Computed values

We ran a learned potential, on slabs that it relaxed and DFT didn't on La2Ni2I [P-6m2] (face: (0 0 1)) and found that its area-weighted surface energy of the Wulff shape (MLIP-relaxed slabs, no DFT relaxation) is 0.83 J/m^2, its percentage area of the dominant form in the equilibrium habit, from slabs optimised with a machine-learned interatomic potential and not DFT is 36 %, its equilibrium crystal shape (ECS) flatness (slabs relaxed by ML potential, not DFT) is 1.81, its equilibrium morphology elongation (slabs optimised with an ML potential, not with DFT) is 1, its Wulff shape sphericity (MLIP-relaxed slabs, no DFT relaxation) is 0.90 and its area fraction of {001} facets in the Wulff shape (MLIP-relaxed slabs, no DFT relaxation) is 36 %.
We ran HSE06 on a 2D sheet of SnGeRhVTe₆ (+4.8% biaxial strain in its plane) and found that its theoretical band gap is 1.26 eV.
We ran PBEsol on a (0001)-oriented film of ThCd₃ (about 10 Å thick, with Hg for the outermost Cd) and found that its DOS near EF (about ±0.2 eV) is 0.671 states/eV per atom.
We ran r²SCAN on yttrium indium oxide [R3c, No. 161] (remark: without LO-TO splitting) and found that its highest optical phonon frequency at Γ is 595 1/cm. Measurements on YInO3 (P63cm) find a highest zone-centre phonon of 611 cm⁻¹ (powder, 295 K, Raman).
When AlBNAs [R3m, No. 160] (at 6 GPa) is calculated with PET-OMat-S (machine-learned potential), the volume per atom is 12.2 A^3/atom.
When B2 MgAg [Pm-3m] (+4.5% biaxial strain in the (001) plane) is calculated with LDA (remark: doubtful: the k-mesh, or the interpolation on it, may be too coarse), the half-trace of the in-plane stress tensor (compression negative) is 4.290 GPa.
We ran PET-OMat-S (machine-learned potential) on Ti₂PtAl [I4/mmm, No. 139] (remark: without LO-TO splitting) and found that its highest optical phonon frequency at Γ is 333 1/cm.
When α-germanium monotelluride (+1% biaxial strain in the (0001) plane) is calculated with B3LYP, the theoretical Eg^dir is 1.582 eV.
We ran r²SCAN+U on CuNiF₆ [R3̄, No. 148] and found that its CV/V (r2SCAN+U, harmonic, T = 298 K) is 3.02 MJ/(m³·K).
We ran HSE06 on La₃SbO₆ [Cmc2₁, No. 36] and found that its ε∞ is 4.02, its lowest zone-centre optical mode frequency is -53 1/cm and its max. Gamma-point phonon frequency (incl. LO/TO splitting) is 674 1/cm.
When TiTaVC2 [R3m] is calculated with PBEsol, the DOS near EF (about ±0.2 eV) is 0.416 states/eV per atom, the direction-averaged Drude plasma frequency is 2.650 eV, the free-carrier plasma energy in the ab plane is 2.661 eV, the bare c-axis plasma frequency ωp,c is 2.627 eV, the orientationally averaged ρλ figure of merit is 18.17 10⁻¹⁶ Ω m² and the basal-plane ρλ is 17.23 10⁻¹⁶ Ω m².
We ran PBE on BaSn₂F₆ [P3̄m1, No. 164] and found that its D_calc is 2.79 g/cm^3, its formation energy with respect to competing phases is 40 meV/atom and its cohesive energy of the solid is 4.47 eV atom⁻¹.